First-principles data

## SrMg2ZnF8 [Cmmm, orthorhombic]
DFT-r2SCAN results
linear pressure coefficient of Eg: 34.6 meV/GPa
calculated dE_g/d ln V: -3.10 eV
calculated aV (lowest direct gap): -2.90 eV
bulk modulus: 89.6 GPa

## Eu2Be2GeO7 [P-42_1m, tetragonal]
DFT-r2SCAN results
linear pressure coefficient of Eg: 4.4 meV/GPa
calculated dE_g/d ln V: -0.68 eV
calculated aV (lowest direct gap): -0.76 eV
logarithmic volume derivative of the magnetic moment: 0.13
bulk modulus: 153 GPa

## C6H10NNaO9S [P-1, triclinic]
r2SCAN+rVV10 results
linear pressure coefficient of Eg: -32.0 meV/GPa
calculated dE_g/d ln V: 0.72 eV
calculated aV (lowest direct gap): 0.92 eV
bulk modulus: 22.6 GPa

## Sr2Pb2CuFeO6 [Pmc2_1, orthorhombic]
r2SCAN+U results
linear pressure coefficient of Eg: -68.1 meV/GPa
calculated dE_g/d ln V: 5.19 eV
calculated aV (lowest direct gap): 3.53 eV
logarithmic volume derivative of the magnetic moment: 0.14
bulk modulus: 76.2 GPa

## NaIrCdH6 [F-43m, cubic]
DFT-r2SCAN results
linear pressure coefficient of Eg: -26.6 meV/GPa
calculated dE_g/d ln V: 1.61 eV
calculated aV (lowest direct gap): -0.78 eV
bulk modulus: 60.6 GPa

## LiSrB9O15 [R3c, rhombohedral]
DFT-r2SCAN results
linear pressure coefficient of Eg: 66.2 meV/GPa
calculated dE_g/d ln V: -2.76 eV
calculated aV (lowest direct gap): -2.76 eV
bulk modulus: 41.7 GPa

## Ca2TeS [R-3m]
r2SCAN+rVV10 results
linear pressure coefficient of Eg: -63.8 meV/GPa
calculated dE_g/d ln V: 3.23 eV
calculated aV (lowest direct gap): 1.88 eV
bulk modulus: 50.6 GPa

## Mg5MnO6 [C2/m, monoclinic]
r2SCAN+U results
linear pressure coefficient of Eg: 29.7 meV/GPa
calculated dE_g/d ln V: -4.90 eV
calculated aV (lowest direct gap): -4.90 eV
logarithmic volume derivative of the magnetic moment: 0.01
bulk modulus: 165 GPa

## C11H10N2 [P-1, triclinic]
r2SCAN+rVV10 results
linear pressure coefficient of Eg: -119 meV/GPa
calculated dE_g/d ln V: 1.30 eV
calculated aV (lowest direct gap): 1.30 eV
bulk modulus: 10.9 GPa

## AgBi2Se3F [P2_1/m, monoclinic]
DFT-r2SCAN results
linear pressure coefficient of Eg: 4.5 meV/GPa
calculated dE_g/d ln V: -0.26 eV
calculated aV (lowest direct gap): -1.18 eV
bulk modulus: 58.1 GPa

## RbY2CuS4 [Cmcm, orthorhombic]
DFT-r2SCAN results
linear pressure coefficient of Eg: -36.7 meV/GPa
calculated dE_g/d ln V: 2.13 eV
calculated aV (lowest direct gap): 1.69 eV
bulk modulus: 58.1 GPa

## natrolite (Na2Al2Si3O10·2H2O)
DFT-r2SCAN results
linear pressure coefficient of Eg: 76.1 meV/GPa
calculated dE_g/d ln V: -3.92 eV
calculated aV (lowest direct gap): -3.92 eV
bulk modulus: 51.5 GPa
experiment: bulk modulus 46.6 GPa (natrolite, isotropic polycrystalline average)

## Hg2BeTe3 [Cmc21]
r2SCAN+rVV10 results
linear pressure coefficient of Eg: 69.0 meV/GPa
calculated dE_g/d ln V: -3.33 eV
calculated aV (lowest direct gap): -3.33 eV
bulk modulus: 48.3 GPa

## CsCuCrF6 [Imma, orthorhombic]
r2SCAN+U results
linear pressure coefficient of Eg: -1.8 meV/GPa
calculated dE_g/d ln V: 0.11 eV
calculated aV (lowest direct gap): 0.13 eV
logarithmic volume derivative of the magnetic moment: 0.04
bulk modulus: 58.0 GPa

## CaAgSbTe3 [P2_1/m, monoclinic]
r2SCAN+rVV10 results
linear pressure coefficient of Eg: 53.7 meV/GPa
calculated dE_g/d ln V: -1.97 eV
calculated aV (lowest direct gap): -3.00 eV
bulk modulus: 36.6 GPa

## InAlCr2O6 [R3, rhombohedral]
r2SCAN+U results
linear pressure coefficient of Eg: 11.7 meV/GPa
calculated dE_g/d ln V: -2.61 eV
calculated aV (lowest direct gap): -2.64 eV
logarithmic volume derivative of the magnetic moment: 0.18
bulk modulus: 222 GPa

## CeZnPN [R-3m, rhombohedral]
DFT-r2SCAN results
linear pressure coefficient of Eg: 23.2 meV/GPa
calculated dE_g/d ln V: -2.42 eV
calculated aV (lowest direct gap): -2.72 eV
bulk modulus: 104 GPa

## Sr2MnTiO6 [P4/mmm, tetragonal]
r2SCAN+U results
linear pressure coefficient of Eg: 24.4 meV/GPa
calculated dE_g/d ln V: -4.58 eV
calculated aV (lowest direct gap): -4.59 eV
logarithmic volume derivative of the magnetic moment: 0.46
bulk modulus: 188 GPa

## Sr2SnVO6 [P2_1/c, monoclinic]
r2SCAN+U results
linear pressure coefficient of Eg: -8.0 meV/GPa
calculated dE_g/d ln V: 1.37 eV
calculated aV (lowest direct gap): 1.48 eV
logarithmic volume derivative of the magnetic moment: 0.43
bulk modulus: 172 GPa

## Rb2LiNbS4 [P-1, triclinic]
r2SCAN+rVV10 results
linear pressure coefficient of Eg: -65.3 meV/GPa
calculated dE_g/d ln V: 1.35 eV
calculated aV (lowest direct gap): 1.29 eV
bulk modulus: 20.6 GPa

## CaCr2O4 [Pmmn]
r2SCAN+U results
linear pressure coefficient of Eg: 9.0 meV/GPa
calculated dE_g/d ln V: -1.28 eV
calculated aV (lowest direct gap): -1.39 eV
logarithmic volume derivative of the magnetic moment: 0.19
bulk modulus: 142 GPa
experiment: CaCr2O4 (Pnma): bulk modulus 183 GPa (295 K, synchrotron X-ray diffraction to 16.2 GPa)

## LaPd2F11 [I4/mcm, tetragonal]
DFT-r2SCAN results
linear pressure coefficient of Eg: 6.8 meV/GPa
calculated dE_g/d ln V: -0.52 eV
calculated aV (lowest direct gap): -0.71 eV
bulk modulus: 76.5 GPa

## Rb2NiO2 [I4/mmm]
r2SCAN+U results
linear pressure coefficient of Eg: -30.2 meV/GPa
calculated dE_g/d ln V: 0.88 eV
calculated aV (lowest direct gap): 0.48 eV
logarithmic volume derivative of the magnetic moment: 0.06
bulk modulus: 29.0 GPa

## BaZnP2O7 [P-1]
DFT-r2SCAN results
linear pressure coefficient of Eg: 62.4 meV/GPa
calculated dE_g/d ln V: -3.44 eV
calculated aV (lowest direct gap): -3.44 eV
bulk modulus: 55.1 GPa

## Na4CoTeO6 [P2/c, monoclinic]
r2SCAN+U results
linear pressure coefficient of Eg: 37.5 meV/GPa
calculated dE_g/d ln V: -3.00 eV
calculated aV (lowest direct gap): -3.10 eV
logarithmic volume derivative of the magnetic moment: -0.01
bulk modulus: 80.1 GPa

## CdSO4·H2O [P2_1/c, monoclinic]
DFT-r2SCAN results
linear pressure coefficient of Eg: 94.6 meV/GPa
calculated dE_g/d ln V: -3.40 eV
calculated aV (lowest direct gap): -3.40 eV
bulk modulus: 36.0 GPa

## bismuth tungsten oxide [C2/m, monoclinic]
DFT-r2SCAN results
linear pressure coefficient of Eg: -23.8 meV/GPa
calculated dE_g/d ln V: 2.59 eV
calculated aV (lowest direct gap): 3.10 eV
bulk modulus: 109 GPa

## LuSBr [Pmmn, orthorhombic]
r2SCAN+rVV10 results
linear pressure coefficient of Eg: -99.1 meV/GPa
calculated dE_g/d ln V: 1.84 eV
calculated aV (lowest direct gap): 1.84 eV
bulk modulus: 18.5 GPa

## Cs3ZnBr5 [I4/mcm, tetragonal]
r2SCAN+rVV10 results
linear pressure coefficient of Eg: 112 meV/GPa
calculated dE_g/d ln V: -1.61 eV
calculated aV (lowest direct gap): -1.50 eV
bulk modulus: 14.4 GPa

## CaZnAsF [P4/nmm, tetragonal]
DFT-r2SCAN results
linear pressure coefficient of Eg: 12.0 meV/GPa
calculated dE_g/d ln V: -0.78 eV
calculated aV (lowest direct gap): -0.78 eV
bulk modulus: 65.1 GPa

## potassium aluminium tetrafluoride [P4/mbm, tetragonal]
DFT-r2SCAN results
linear pressure coefficient of Eg: 111 meV/GPa
calculated dE_g/d ln V: -6.20 eV
calculated aV (lowest direct gap): -6.17 eV
bulk modulus: 55.7 GPa

## ZnMn3Fe8O16 [R3m, rhombohedral]
r2SCAN+U results
linear pressure coefficient of Eg: -20.2 meV/GPa
calculated dE_g/d ln V: 3.55 eV
logarithmic volume derivative of the magnetic moment: 0.14
bulk modulus: 175 GPa